Computed values

K3PSe3S [Cm]
functional: HSE06+BSE
exciton binding energy (lowest direct state): 1.338 eV

AgBeAsO4 [I-4]
functional: r²SCAN shifted to the HSE06 gap
refractive index for 589 nm light polarised normal to the c axis: 1.79
refractive index along the c axis at 589 nm: 1.77

Mg3HgZn2Te6 [P3m1], Tl(Hg), 1/4 substitution
functional: PBEsol
substitution energy: 0.66 eV

amorphous HfO2-Al2O3 (29 mol% Al2O3, balance HfO2)
functional: r²SCAN with HSE06's shift
remark: a learned potential made the glass
calculated band gap energy by the Tauc method: 5.676 eV
n(633 nm): 1.950

RuW2Te4 [P1]
functional: r²SCAN+rVV10
elastic stiffness C44: 14.0 GPa
elastic stiffness C55: 17.1 GPa
elastic stiffness C66: 17.6 GPa
elastic stiffness C14: 1.4 GPa
elastic stiffness C15: 0.6 GPa
elastic stiffness C16: -1.5 GPa

Sr2HfIrO6 [Fm-3m]
functional: HSE06
calculated VBM–CBM gap: 0.00 eV

Sc4IrAu2Zn [R-3m]
functional: r2SCAN
(ρλ)_max (worst transport axis): 15.2 ×10⁻¹⁶ Ω m²

Cd2HgSe2Te [Cm], neutral Hg-on-Cd antisite (next to 2 Se and 2 Te), 36-atom cell
functional: sX-LDA
calculated maximum gap around the Fermi energy: 0.471 eV
calculated highest occupied to lowest unoccupied eigenvalue gap: 0.471 eV

Y4AsS2 [C2/m]
functional: r2SCAN
ω_p: 2.27 eV
square root of the mean-square Fermi velocity: 3.31 ×10⁵ m/s
ρ_0 × λ: 33.5 ×10⁻¹⁶ Ω m²
min. plasma freq.: 2.11 eV
max. plasma freq.: 2.38 eV
ρ_0λ along the best axis: 29.0 ×10⁻¹⁶ Ω m²

amorphous Sn79Al7In7Zn7 oxide
functional: r²SCAN with HSE06's shift
remark: a learned potential made the glass
n(633 nm): 2.070

Heusler Pd2HfAl
functional: r2SCAN
longitudinal sound velocity: 4.32 km s⁻¹
shear wave velocity: 1.45 km s⁻¹
Debye temperature (Θ_D): 194 K
measured: Debye temperature 182 K (polycrystal, calorimetric, T³ term of the low-temperature heat capacity)

C10H6N2O4S2 [P2_1/c]
functional: r²SCAN+rVV10
valence-band separation E_v1 − E_v2: 0.00 eV

KIrTeSe [C2/m]
functional: LAK
m_h* (harmonic average over directions): 1.001 m_e

Eu4Bi2O [I4/mmm]
functional: r²SCAN+rVV10
bulk modulus B: 48 GPa

gamma-CsPbI3
functional: r²SCAN shifted to the HSE06 gap with spin–orbit coupling
calculated absorption threshold measured from the band-gap energy: 0.20 eV
direct-transition absorption onset at α = 10 × 10⁴ cm⁻¹: 2.16 eV
linear absorption coefficient (direct transitions, 589 nm): 7.1 per μm
maximum theoretical PV efficiency for a 0.5-micrometer-thick absorber (direct absorption only): 27.9 %

(100) Cd2HgS2Se surface [Cmc2_1], film 18.9 angstroms in thickness
functional: HISS
calculated VBM–CBM gap: 2.11 eV

Sr4MgRe2O12 [R-3m], p-type carriers
functional: r²SCAN with spin–orbit coupling
Seebeck coefficient S at room temperature and doping concentration 1e+18 cm⁻³: 753 μV/K
Seebeck coefficient S at room temperature and doping concentration 1e+19 cm⁻³: 555 μV/K
Seebeck coefficient S at room temperature and doping concentration 1e+20 cm⁻³: 360 μV/K
Seebeck coefficient S at room temperature and doping concentration 1e+21 cm⁻³: 180 μV/K

CsTl2PaI8 [P2/m]
functional: r²SCAN+rVV10
number of 5p electrons per cesium atom in filled states: 6.0
VBM-referenced center of mass of the occupied Cs 5p partial DOS: -7.88 eV
number of 6s electrons per thallium atom in filled states: 2.0
VBM-referenced center of mass of the occupied Tl 6s partial DOS: -4.14 eV
number of 6p electrons per thallium atom in filled states: 1.0
number of 6d electrons per protactinium atom in filled states: 2.8

Sb2TeS2 [R-3m]
functional: HSE06
optical dielectric constant: 19.2
optical index n: 4.38
Δn: 1.587
optical reflectivity at photon energies below E_g: 0.395
α_el: 27.6 Å³ per formula unit

YPd5Si2 [Immm]
functional: r2SCAN
imaginary part of the dielectric constant due to interband transitions at 0.5 eV: 63
imaginary part of the dielectric constant due to interband transitions at 0.75 eV: 54
imaginary part of the dielectric constant due to interband transitions at 1 eV: 44
imaginary part of the dielectric constant due to interband transitions at 1.25 eV: 33
imaginary part of the dielectric constant due to interband transitions at 1.5 eV: 26
imaginary part of the dielectric constant due to interband transitions at 2 eV: 19

(001) MgHf2O5 surface [Cmcm]
functional: r2SCAN
γ_surf: 1.19 J m-2

Y3CuSe2 [C2/m]
functional: r2SCAN
electric field gradient V_zz at Cu: -2.59 ×10²¹ V/m²
EFG asymmetry parameter η at the Cu site: 0.19
unsigned quadrupole coupling constant (QCC) of Cu: 13.8 MHz
highest zero-field quadrupole resonance frequency of the Cu nuclei: 6.93 MHz

AgCu2AsS4 [I-42m], Mo(As), under the most favorable growth conditions for the defect
functional: r²SCAN with HSE06 band edges
defect formation enthalpy with the Fermi energy at midgap: 0.93 eV

BaYAgO3 [P2_1/m], temp. 300 K
functional: r2SCAN
50% quantile of the κ_L-weighted phonon frequency distribution: 38 cm-1
90% quantile of the κ_L-weighted phonon frequency distribution: 169 cm-1

(103) KRh2P2 surface [I4/mmm], Rh termination above P
functional: r2SCAN
Δz of surface Rh (positive away from the slab center): -0.18 Å

Ru2GeSi [P4/mmm]
functional: r2SCAN
reflectance trough wavelength: 540 nm
reflectivity at the dip wavelength: 43 %

Cs5PtAu2 [Pbam]
functional: r2SCAN
(ρλ)_max (worst transport axis): 126 ×10⁻¹⁶ Ω m²

LaMgPdGe2 [I-4m2]
functional: r2SCAN
(ρλ)_max (worst transport axis): 24.5 ×10⁻¹⁶ Ω m²

Mg2Cr3O8 [P-1]
functional: r²SCAN+U
electric field gradient V_zz at Mg: 1.18 ×10²¹ V/m²
EFG asymmetry parameter η at the Mg site: 0.41
unsigned quadrupole coupling constant (QCC) of Mg: 5.69 MHz
highest zero-field quadrupole resonance frequency of the Mg nuclei: 1.65 MHz

Ta5Ru [C2/m]
functional: r2SCAN
hyperbolic bandwidth: 0.00 eV
mean ε2 over 800–2500 nm (interband only, no Drude term): 36

Ca3In2Sn4 [C2/m]
functional: r2SCAN
reflectivity (450 nm): 60 %
reflectivity (550 nm): 55 %
reflectivity (633 nm): 54 %
reflectivity (650 nm): 54 %

Mo (110) on a N-ended δ-MoN-type MoN (11−20) substrate
functional: r²SCAN+rVV10
interfacial cleavage energy: 3.59 J m-2
adhesion energy W_ad (capped at twice the metal's surface energy): 3.59 J m-2
wetting angle: 86.3 °
interfacial distance: 1.15 Å